[r2SCAN meta-GGA] tetragonal Ti₄FeCo (P4/mmm, #123): volume-normalized absorption cross section of a small nanosphere in water (400–700 nm) = 11 μm²/μm³, volume-normalized absorption cross section of a small nanosphere in water (700–1350 nm) = 4.3 μm²/μm³
[r²SCAN, against HSE06's band edges] ordered Hf₀.₅Zr₀.₅O₂ (P-4m2, #115), Sr incorporated on the Hf sublattice (Sr_Hf): acceptor charge transition level referenced to the VBM = 1.13 eV, deepest defect transition level, from the nearer of the VBM and CBM = 1.13 eV
[PBEsol+D3] trigonal Te (P3₁21, #152), [0001] axis strained uniaxially by -0.5% (remark: doubtful: it relaxed to a cell whose proportions differ from the given one's by over 8%): atomic volume = 30.9 Å³ per atom; vs experiment: unstrained Te (P3121): volume 33.99 Å³/atom (diffraction)
[DD-RSH-CAM] tetragonal B₃As₂Sb (I-4m2, #119): calculated Eg^dir = 1.503 eV
[r2SCAN meta-GGA] tetragonal TlBi₄F₁₃ (I-4, #82): mean Tl Bader volume = 27.4 Å^3, mean Bi Bader volume = 16.7 Å^3, mean F Bader volume = 13.4 Å^3
[r2SCAN meta-GGA] hexagonal HfRuSn (P-62m, #189): C11 = 258 GPa, C12 = 186 GPa, C13 = 106 GPa, C33 = 248 GPa, C44 = 91.6 GPa
[r2SCAN meta-GGA] orthorhombic VMnNiIr (Pmmm, #47): site-projected magnetic moment of V = -1.31 μB, site-projected magnetic moment of Mn = 3.34 μB, site-projected magnetic moment of Ni = 0.32 μB, site-projected magnetic moment of Ir = 0.22 μB
[r²SCAN+rVV10] PuSe2Br2 (P-1): magnetic moment = 0.00 μB per atom
[r2SCAN meta-GGA] hexagonal MnRuAs (P-62m, #189): max. atomic moment = 3.91 μB, magnitude of the spin polarization at the Fermi level = 49 %, energy gain of the FM state over the most stable alternative spin configuration = 37 meV per magnetic atom
[AM05] trigonal NaLiZnSe₂ (P3m1, #156): me* = 0.14 m_0
[r²SCAN+rVV10] Rh(111) deposited on Ca-terminated CaTiO₃(010) (orthorhombic perovskite structure): interlayer distance at the interface = 2.34 Å
[r²SCAN+rVV10] tetragonal HgBeTe₂ (I-42d, #122): bulk elastic modulus = 52 GPa
[r2SCAN meta-GGA] monoclinic La₃FeCu (C2/m, #12): net magnetization = 0.23 T, DOS spin polarization at EF = -15 %
[rVV10] trigonal NbMoSe₃Te (P3m1, #156), under biaxial strain of -1% in the (0001) plane: lowest zone-centre optic mode frequency (negative when imaginary) = 21.75 cm-1
[r2SCAN meta-GGA] monoclinic Na₂Er₂B₂TeO₁₀ (P2₁/c, #14), at a temperature of 300 K: 50% quantile of the κL-weighted phonon frequency distribution = 57 cm-1, 90% quantile of the κL-weighted phonon frequency distribution = 134 cm-1
[r2SCAN meta-GGA] Ti5B8C (R-3m): atomic volume = 8.8 Å³ per atom
[SevenNet-0 (machine-learned potential)] Mn3Pb (P63/mmc): bulk elastic modulus = 66 GPa
[r2SCAN meta-GGA] monoclinic NiCoSe₄ (P2₁/c, #14): distance between nearest selenium atoms = 2.40 Å, Co–Se nearest-neighbor distance = 2.42 Å, Ni–Se nearest-neighbor distance = 2.52 Å
[r2SCAN meta-GGA] tetragonal GaN (P4₂/mnm, #136), at a temperature of 600 K: κL = 62 W/m-K, isotopically pure lattice thermal conductivity = 64 W/m-K, lattice thermal conductivity at a grain size of 100 nm = 23 W/m-K, lattice thermal diffusivity αL = 20 mm²/s, CV per unit volume = 3.15 MJ/(m³ K), anharmonic phonon linewidth as a percentage of phonon frequency (weighted by heat capacity) = 1.3
[r²SCAN+rVV10] tetragonal ordered Cd₀.₇₅Zn₀.₂₅Te (I-42m, #121), (001) face: γ_surf = 0.48 J m⁻²
[r²SCAN+rVV10] rhombohedral Na₄Bi₃MnSe₈ (R-3m, #166): plasma energy = 0.82 eV, rms electron group velocity at EF = 1.68 ×10⁵ m/s, λ × ρ0 = 153 ×10⁻¹⁶ Ω m², lowest plasma frequency ωp = 0.62 eV, maximum plasma energy ħω_p = 0.90 eV, product of resistivity and electron mean free path along the most favourable axis = 132 ×10⁻¹⁶ Ω m²
[r2SCAN meta-GGA] orthorhombic MgRhIr₂ (Imma, #74), Ir-193 Mossbauer data: mean IS (vs. metallic Ir) = 0.46 mm/s
[r²SCAN+U+rVV10] Cr5Si2O12 (P-1): sliding barrier ΔE_slide = 3.89 meV Å⁻²
[r²SCAN + SOC] tetragonal AgCd₂GaO₄ (I-42m, #121) (remark: The undoped crystal's own electrons and holes change the coefficient by 10 μV/K or more up to 10²⁰ per cm³ at 300 K, up to 10²¹ at 600 K and up to 10²¹ at 900 K, and the second set's often at heavier doping and lower temperature too. Those values, of which some even have their sign reversed, hang on the overlap, and on giving electrons and holes the same relaxation time. r2SCAN can close a real gap. HSE06 gives these bands a gap of 1.07 eV): σa/τ (undoped, 300 K) = 1.7 ×10¹⁸ per Ω m s, σa/τ (undoped, 600 K) = 4.4 ×10¹⁸ per Ω m s, σa/τ (undoped, 900 K) = 7.7 ×10¹⁸ per Ω m s, ratio of c-axis electrical conductivity to relaxation time at 300 K without doping = 2.2 ×10¹⁸ per Ω m s, ratio of c-axis electrical conductivity to relaxation time at 600 K without doping = 5.0 ×10¹⁸ per Ω m s, ratio of c-axis electrical conductivity to relaxation time at 900 K without doping = 8.2 ×10¹⁸ per Ω m s